Computed values

## BaTeO3 (space group P21/m), free holes
HSE06 with spin–orbit coupling results
peak thermoelectric power factor per relaxation time at 300 K: 25 ×10¹⁰ W/(m K² s)
peak thermoelectric power factor per relaxation time at 600 K: 41 ×10¹⁰ W/(m K² s)
peak thermoelectric power factor per relaxation time at 900 K: 50 ×10¹⁰ W/(m K² s)

## K3YSb2O6 (space group P-3m1)
HSE06 results
calculated lowest direct bandgap: 4.32 eV
calculated E_gap with SO coupling: 3.86 eV
calculated Eg^dir (with SOC): 4.25 eV

## ZnPbHg6S8 (space group Pm)
PBEsol results
average volume per atom: 25.5 Å^3/atom

## SrSn2 (space group P-3m1)
r2SCAN results
D(EF) with spin-orbit interaction: 0.08 per eV per atom

## Ti6C5S (space group C2/m), at 3 GPa
PBEsol results
average volume per atom: 10.6 Å^3/atom

## Pt2HfGa (space group P63/mmc)
r2SCAN results
D(EF) with spin-orbit interaction: 0.39 per eV per atom

## SrY2S4 (space group Cmcm), Zr incorporated on the Y sublattice, under the most favorable growth conditions for the defect
r2SCAN+rVV10 with HSE06 band edges results
remark: further charges may be stable
E_form at the VBM (q = +1): -1.72 eV
E_form at the VBM (q = 0): 0.14 eV

## TiSSe (space group P3m1)
r2SCAN+D3(BJ) results
lowest ω_opt(Γ) (< 0 if imaginary): 14.61 cm⁻¹

## YGa (space group Cmcm)
HSE06 results
average volume per atom: 24.1 Å^3/atom
lab value: volume = 23.79 Å³/atom (diffraction)

## SrLaAuTe2Se (space group Cmcm), electron transport
r2SCAN with spin–orbit coupling results
remark: The undoped crystal's own electrons and holes change the coefficient by 10 μV/K or more up to 10¹⁸ per cm³ at 900 K, and the second set's often at heavier doping and lower temperature too. Those values hang on the gap, and on giving electrons and holes the same relaxation time. r2SCAN usually makes a gap too narrow
Seebeck coefficient at 300 K and a carrier concentration of 1e+18 cm⁻³: -456 uV/K
Seebeck coefficient at 300 K and a carrier concentration of 1e+19 cm⁻³: -263 uV/K
Seebeck coefficient at 300 K and a carrier concentration of 1e+20 cm⁻³: -104 uV/K
Seebeck coefficient at 300 K and a carrier concentration of 1e+21 cm⁻³: -30 uV/K

## Rh3Ir2Pt4 (space group C2/m), 193Ir Mössbauer spectrum
r2SCAN results
δIS (Ir, rel. to Ir metal): 0.03 mm/s

## BaMnO(BO3) (space group Pnma), (001) slab, O-terminated, with B, 2 O, Ba and O beneath
r2SCAN+U results
calculated band gap at the surface: 1.98 eV

## Sc6MgPt5 (space group Immm)
r2SCAN results
ε1 at 633 nm: -4.9
imaginary part of the dielectric constant at a wavelength of 633 nm: 8.5

## U2O(PO4)2 (space group Cmce)
r2SCAN+U results
average U Bader charge: 2.76 e
average P Bader charge: 3.89 e
average O Bader charge: -1.48 e

## β-YF3-type SmF3, electron transport
r2SCAN with spin–orbit coupling results
peak thermoelectric power factor per relaxation time at 300 K: 17 ×10¹⁰ W/(m K² s)
peak thermoelectric power factor per relaxation time at 600 K: 28 ×10¹⁰ W/(m K² s)
peak thermoelectric power factor per relaxation time at 900 K: 31 ×10¹⁰ W/(m K² s)

## PuRh3 (space group Pm-3m)
r2SCAN results
Im ε_inter at ħω = 3 eV: 9.8
Im ε_inter at ħω = 5 eV: 13

## GeV2O6 (space group P-1)
r2SCAN results
nearest-neighbour V–O distance: 1.83 Å
nearest-neighbour Ge–O distance: 1.88 Å

## In9GaSn2 (space group Pmmm)
r2SCAN results
remark: doubtful: the k-mesh, or the interpolation on it, may be too coarse
density of states within about 0.4 eV of the Fermi energy: 0.368 states/eV per atom

## Zr4MoIr3 (space group I4/mmm)
r2SCAN results
modulus of rigidity: 75.5 GPa
tensile modulus: 201 GPa
Poisson's coefficient ν: 0.33
D_calc: 12.1 g cm⁻³
bulk modulus under hydrostatic loading: 197 GPa
universal anisotropic index: 0.14

## CaZrP2O8 (space group C2/m), on the lattice of SrZrP2O8
HSE06+BSE results
exciton binding energy (lowest direct state): 1.157 eV
spectral position of the lowest-energy bright exciton: 4.584 eV
n_BSE(589 nm): 1.811

## LiCrSi2O6 (space group C2/c)
HSE06 results
calculated VBM–CBM gap: 5.31 eV

## Ir2ZrGe (space group Cmcm)
r2SCAN results
elastic stiffness C11: 268 GPa
elastic stiffness C12: 217 GPa
elastic stiffness C13: 201 GPa
elastic stiffness C22: 257 GPa
elastic stiffness C23: 129 GPa
elastic stiffness C33: 422 GPa

## MgCuAu2 (space group P4/mmm)
r2SCAN results
unscreened Drude plasma frequency ħω_p: 8.04 eV
lowest unscreened intraband plasma energy over electric-field directions: 7.89 eV
localized surface plasmon resonance quality factor −ε1/ε2 at 633 nm: 1.6
solar absorptance of an opaque sample: 20 %
luminous transmittance T_lum for a 10 nm thin film: 32 %
width of the hyperbolic region: 0.00 eV

## Tl2Cu2ZrSe4 (space group C2/m)
r2SCAN results
mean Bader basin volume V_Bader of Tl: 29.6 Å^3
mean Bader basin volume V_Bader of Cu: 13.3 Å^3
mean Bader basin volume V_Bader of Zr: 13.7 Å^3
mean Bader basin volume V_Bader of Se: 28.3 Å^3